First-principles data

r2SCAN predicts that Cu1 Ga1 S1 Se1 (space group I2_12_12_1) has a bulk modulus B0 of 77 GPa. HSE06+SOC gives free holes in Ca2 Mg1 O3 (space group P-3m1) a maximum PF/τ at 300 K of 13 ×10¹⁰ W/(m K² s), a maximum PF/τ at 600 K of 33 ×10¹⁰ W/(m K² s) and a maximum PF/τ at 900 K of 51 ×10¹⁰ W/(m K² s). r2SCAN+rVV10 predicts that As1 Ba2 Sb2 Sc2 (space group I4/mmm) has an arsenic electric field gradient (Vzz) of 6.18 ×10²¹ V/m², an As quadrupolar asymmetry parameter ηQ of 0.00, a magnitude of CQ(As) of 46.5 MHz and a highest-frequency As NQR line of 23.2 MHz. PET-OMat-S (machine-learned potential) gives In1 Ti2 (space group Cmcm) (-1.5% biaxial strain parallel to (001)) a strain-induced change in total energy of 5.355 meV atom⁻¹ and a mean in-plane stress σ∥ (positive = tensile) of -3.216 GPa. r2SCAN predicts that SrPd2SiP (space group I4mm) has a strontium electric field gradient (Vzz) of -0.54 ×10²¹ V/m², a Sr quadrupolar asymmetry parameter ηQ of 0.00, a magnitude of CQ(Sr) of 3.97 MHz, a highest-frequency Sr NQR line of 0.661 MHz, a silicon electric field gradient (Vzz) of 1.01 ×10²¹ V/m² and a Si quadrupolar asymmetry parameter ηQ of 0.00. r2SCAN gives stannite Cu2HgGeS4 (space group I-42m) (-0.75% uniaxial strain parallel to [110]) a strain-induced change in total energy of 0.305 meV atom⁻¹ and a uniaxial stress (+ tensile, − compressive) of -0.659 GPa. r2SCAN predicts that CaSnF4 (space group P4/mmm) has an elastic stiffness constant C11 of 117 GPa, an elastic stiffness constant C12 of 66.8 GPa, an elastic stiffness constant C13 of 58.3 GPa, an elastic stiffness constant C33 of 147 GPa, an elastic stiffness constant C44 of 25.7 GPa and an elastic stiffness constant C66 of 42.2 GPa. r2SCAN+rVV10 predicts that Cs8Bi2Te (space group Immm) has an electron effective mass along [001] of 0.25 m_0, an electron effective mass along a of 0.26 m_0 and a me*[010] of 0.27 m_0. r2SCAN+rVV10 gives Br1 Ce1 I3 (space group Cmcm) a closest Ce–Br contact distance of 2.66 angstrom and a closest Ce–I contact distance of 2.92 angstrom. r2SCAN+rVV10 predicts that Mg3NF3(100) covered by KBr(100) has a work of separation of 0.319 J/m², a d_min (film–substrate) of 2.71 angstrom and an interfacial dipole of 0.115 eV. r2SCAN gives the (1 1 0) surface plane of Mn5 Nb4 V1 (space group P4/mmm) (4.2 Å thick layer) (remark: doubtful) a D(E) averaged from about 0.2 eV below to about 0.2 eV above EF of 0.840 states/eV per atom, a spin polarization near EF of -22.70 % and a maximum atom-resolved spin moment of 3.191 μB. r2SCAN with HSE06 band edges predicts that a F-on-S substitution in Cu1 Na1 S3 Ti1 (space group Pnma) (growth environment most conducive to this defect, lattice site 4c (0.09, 0.25, 0.57)) has a defect formation energy of the +1 charge state for EF at the valence band edge of 0.14 eV. r2SCAN gives the (0001) surface plane of Ga3 Ti2 Zr3 (space group P6_3/mcm) (a half-occupied layer of Ti termination above Zr3Ga3) a Ti surface-atom displacement along the outward normal, referenced to the slab center of -0.20 angstrom. r2SCAN+U predicts that Ba1 La3 Ni2 O8 (space group Amm2) has a formation enthalpy of -2.83 eV/atom. r2SCAN gives Fe1 In3 Y2 (space group P6_3/mmc) a magnetization M of 0.00 μB per atom. HSE06 gives EuGe2-type barium silicide (-0.75% biaxial strain parallel to (0001)) a cell volume per atom of 25.1 Å³/atom. In the lab, unstrained BaSi2 (P-3m1) shows a volume of 25.20 Å³/atom (diffraction).